Q: What does GGA-PBEsol give for Sr3CaZn4O8 in Pm, monoclinic?
A: The theoretical smallest direct gap is 2.168 eV.

Q: What does r2SCAN+U give for TlHg2UBr6 in Fm-3m, cubic?
A: The mean electron effective mass is 16.00 electron masses.

Q: What does r²SCAN give for SrMg5Ge2 in Immm?
A: The interband ε2 (0.5 eV) is 18, the interband ε2 (0.75 eV) is 25, the interband ε2 (1 eV) is 26, the interband ε2 (1.25 eV) is 22, the interband ε2 (1.5 eV) is 18 and the interband ε2 (2 eV) is 24.

Task: estimate the r²SCAN result for Ti5C2S in Cmcm.
Answer: density 4.71 g/cm³, energy above competing phases 2 meV/atom, cohesive energy 6.22 eV/atom and states at Fermi level 0.49 per eV per atom

Task: estimate the r2SCAN with HSE06 band edges result for silicon replacing vanadium (Si_V) in vanadium pentoxide in Cc, monoclinic (site 4a at 0 0.13 0).
Answer: transition level above valence band (0/-1) 0.73 eV and transition level below conduction band (0/-1) 2.24 eV

Q: What does r²SCAN give for ZrGaGe in Cmcm, orthorhombic?
A: The shear modulus is 74.3 GPa, the Young's modulus is 183 GPa, the Poisson ratio is 0.23, the density is 7.11 g/cm³, the hydrostatic bulk modulus is 109 GPa and the universal anisotropy index is 0.61.

Q: What does r2SCAN+rVV10 give for C7H9N2O4P in P-1, triclinic?
A: The energy above hull is 194 meV/atom, the cohesive energy is 4.90 eV/atom and the density is 1.65 g/cm³.

Q: What does r²SCAN give for Ti4As3 in I-43d, cubic?
A: The formation energy is -0.99 eV per atom.

Q: What does r2SCAN+rVV10 give for C14H14Cl2CuN2 in P-1, triclinic?
A: The mean Bader charge (N) is -1.32 e, the mean Bader charge (H) is 0.07 e, the mean Bader charge (Cu) is 1.02 e, the mean Bader charge (C) is 0.13 e and the mean Bader charge (Cl) is -0.64 e.

Q: What does r²SCAN give for AuGeP in C2, monoclinic?
A: The electrons per atom (filled shells, P 3p) is 3.6 and the band centre from the valence band top (filled shells, P 3p) is -4.16 eV.

Q: What does r2SCAN+U give for In2NpBr4Cl2 in C2/m, monoclinic?
A: The electrons per atom (filled shells, Br 4p) is 5.3, the band centre from the valence band top (filled shells, Br 4p) is -1.87 eV, the electrons per atom (filled shells, Cl 3p) is 5.3 and the band centre from the valence band top (filled shells, Cl 3p) is -2.29 eV.

Q: What does r²SCAN give for Ru2GeSi in P21, monoclinic?
A: The density is 9.20 g/cm³, the energy above competing phases is 12 meV/atom and the cohesive energy is 5.74 eV/atom.

Task: estimate the HSE06 result for the (100) potassium chlorate surface in Pnma, orthorhombic (O-terminated, with Cl beneath, from the bulk band edges).
Answer: surface ionization energy 7.54 eV

Task: estimate the HSE06 result for AgGaSeS in I212121, orthorhombic.
Answer: theoretical least direct gap 1.87 eV and theoretical band gap with spin-orbit coupling 1.85 eV
In experiments on AgGaSeS (alloy, I-42d), the band gap is 2.33 eV (nanostructure, UV-vis absorption edge extrapolation).

Task: estimate the r²SCAN result for Sc4IrAg3 in R-3m.
Answer: absorption of a small sphere in water (400 to 700 nm) 23 μm²/μm³ and absorption of a small sphere in water (700 to 1350 nm) 8.8 μm²/μm³

Task: estimate the HSE06 + SOC result for electrons in the conduction band of Cs2PtH4 in P42/mnm, tetragonal.
Answer: Seebeck coefficient at 600 K (doping 1e+18 per cm³) -773 μV/K, Seebeck coefficient at 600 K (doping 1e+19 per cm³) -575 μV/K, Seebeck coefficient at 600 K (doping 1e+20 per cm³) -376 μV/K and Seebeck coefficient at 600 K (doping 1e+21 per cm³) -181 μV/K

Q: What does HSE06 give for ScHf4Ti in Amm2, orthorhombic (+2.4% biaxial strain in the (100) plane)?
A: The theoretical band gap is 0.00 eV.

Task: estimate the r²SCAN result for YZrNi2P2 in P63/mmc, hexagonal (remark: metallic, and in good metals electrons carry most of the heat).
Answer: bulk over shear modulus 1.79, longitudinal sound speed 6.56 km/s, transverse sound speed 3.71 km/s, mean sound speed 4.13 km/s, Debye temperature 490 K and minimum lattice thermal conductivity 1.2 W/(m K)

Task: estimate the r2SCAN+U result for BaMo2O2(P2O7)2 in P21/c, monoclinic.
Answer: largest spin moment within a sphere 0.43 μB and best other order less best altermagnet -0.2 meV per magnetic atom

Q: What does r²SCAN give for Ti5Rh4Ir in P4/mmm, tetragonal?
A: The log moment slope with log volume is 3.65 and the hydrostatic bulk modulus is 204 GPa.

Q: What does r2SCAN+rVV10 give for melt-quenched amorphous tin zinc gallium aluminum oxide (Zn/(Sn+Zn+Ga+Al) = 0.12, Ga/(Sn+Zn+Ga+Al) = 0.1, Al/(Sn+Zn+Ga+Al) = 0.09) (remark: a learned potential made the glass)?
A: The density is 6.104 g/cm³, the Young's modulus is 119.050 GPa, the mean coordination of the cations is 5.530, the mean bond length is 2.031 Å and the formation energy is -1.852 eV/atom.

Task: estimate the GGA-PBEsol result for rock salt sodium fluoride in Fm-3m, cubic.
Answer: static dielectric constant 5.3
Experimentally, it has a static permittivity of 5.1 (table mostly at 300 K).

Q: What does r²SCAN give for Ni8Ge in I4/mmm, tetragonal?
A: The volume is 10.8 Å³ per atom.

Q: What does r²SCAN give for BaCa2Ge4 in Immm, orthorhombic?
A: The nearest neighbours (Ge–Ge) is 2.55 Å, the nearest neighbours (Ca–Ge) is 3.04 Å and the nearest neighbours (Ba–Ge) is 3.44 Å.